LDA predicts that delta′-NbN (P63/mmc) has a cell volume per atom of 10.1 Å3/atom. Measurements on NbN (P63/mmc) find a volume of 10.55 Å³/atom (diffraction).
PET-MAD-S 1.6 (machine-learned potential) gives Ba2N2F (C2/c) (+2% biaxial strain in the (001) plane) a lowest zone-center optical phonon frequency (negative if imaginary) of 69.24 cm⁻¹.
r2SCAN gives intermetallic MgZr3Ru2 (P4/mmm) a dip position in the reflection spectrum of 400 nm and a reflectance R(λ_dip) of 43 %.
r2SCAN+rVV10 gives the (100) surface plane of K3Os(SO2)(CN)4·H2O (P-1) (top layer half a plane of K, then H, from the bulk band edges) a surface IP of 4.60 eV.
r2SCAN+D4 predicts that wurtz-stannite Ag2CdS4Si has a lowest zone-center optical phonon frequency (negative if imaginary) of 30.50 cm⁻¹, a mean high-frequency relative permittivity of 5.800 and an orientationally averaged refractive index in the long-wavelength limit of 2.408.
r2SCAN predicts that As 3d in niobium monoarsenide (NbAs) (I41md) (reference: arsenic, in space group 166) has a core-electron binding energy (CEBE) measured from the Fermi level of 40.54 eV, a core-electron binding energy shift (ΔCEBE) of -1.16 eV, an initial-state core-level shift of -1.16 eV and a BE shift due to core-hole screening of 0.00 eV.
r2SCAN gives Sr3RuN3 (strontium ruthenium nitride) (P63/m) a magnetization M of 0.00 μB per atom.
HSE06 gives Mg3Zn5Pt4O16 (magnesium zinc platinum oxide) (P2) a cell volume per atom of 11.0 Å3/atom.
r2SCAN+rVV10 with HSE06 band edges predicts that the CsCl-type TlCl(110)/cubic Si(110) interface has a valence band lineup (TlCl measured from Si) of -1.80 eV and a conduction band lineup (TlCl measured from Si) of -0.654 eV.
r2SCAN predicts that Cu3Au-type CdPt3 has a lowest zone-center optical phonon frequency (negative if imaginary) of 110.9 cm⁻¹, a λ_ep of 0.472 and an electron mean free path at 300 K of 6.615 nm.
HSE06 with r2SCAN's spin-orbit shift gives monolayer BiOCl stacked on monolayer GaGeTe a calculated E_g(GaGeTe) of 1.58 eV and a calculated E_g(BiOCl) of 3.51 eV.
r2SCAN predicts that Nb6GaC4 (niobium gallium carbide) (Cmcm) has an average imaginary part of the interband relative permittivity (800–2500 nm) of 46.
PBEsol gives intermetallic ZnZrRuRh (F-43m) a density of states within about 0.2 eV of the Fermi energy of 0.712 states/eV per atom, a mean carrier speed at the Fermi energy of 3.996 10⁵ m/s, a Hill-averaged shear modulus G_H of 73.53 GPa, a Hill Young's modulus E_H of 196.1 GPa, a single-crystal elastic constant C11 of 271.8 GPa and a single-crystal elastic constant C12 of 158.8 GPa.
r2SCAN gives RhIr2Pd (R-3m) an average Bader volume per Rh atom of 13.0 Å3, an average Bader volume per Ir atom of 15.1 Å3 and an average Bader volume per Pd atom of 13.7 Å3.
LDA gives Ni7Mg (Fm-3m) a density of states within about 0.2 eV of the Fermi energy of 1.324 states/eV per atom, a spin polarization near E_F of -58.55 % and a maximum local spin moment of 0.438 μ_B.
r2SCAN-L predicts that intermetallic HfTa (Pm-3m) (-1.5% biaxial strain parallel to (001)) (remark: doubtful) has an E(ε) − E(0) of -2.954 meV per atom.
r2SCAN gives CuHfO3 (copper hafnium oxide) (R3c) a magnetization M of 0.20 μB per atom.
r2SCAN predicts that the (100) surface plane of CrGa16Se16Sr7Te16 (P2) has a surface formation energy of 0.34 J/m².
r2SCAN gives LaMnC2 (lanthanum manganese carbide) (Amm2) a calculated bandgap of 0.00 eV.
phonons alone in r2SCAN, at 300 K gives Ca2ZrN2 (calcium zirconium nitride) (P-3m1) (spin-orbit: if heavy) a resistivity due to phonon scattering at 300 K, calculated with the r2SCAN functional and any correction for spin-orbit interaction of 15.67 micro-ohm cm and an electronic mean free path ℓ at T = 300 K from r²SCAN, with any spin–orbit coupling correction included of 15.2 nm.
r2SCAN predicts that Zr5Ru4Ir (P4/mmm) has a N(E_F) with SOC of 0.34 per eV per atom and a cohesive energy with SOC of 6.62 eV/atom.
r2SCAN predicts that intermetallic HfRhPt2 (P4/mmm) has a Hf 5d PDOS per atom integrated over occupied states of 2.9, a centroid of the occupied Hf 5d PDOS (E_F = 0) of -3.53 eV, a Rh 4d PDOS per atom integrated over occupied states of 8.3, a centroid of the occupied Rh 4d PDOS (E_F = 0) of -2.54 eV, a Pt 5d PDOS per atom integrated over occupied states of 8.9 and a centroid of the occupied Pt 5d PDOS (E_F = 0) of -3.79 eV.
r2SCAN predicts that Ni2AlP (P21/c) has a 450 nm reflectance of 44 %, a 550 nm reflectance of 50 %, a 633 nm reflectance of 53 % and a 650 nm reflectance of 53 %.
r2SCAN predicts that Ga35RuN36 (gallium ruthenium nitride) (Cm) has a cell volume per atom of 11.4 Å3/atom.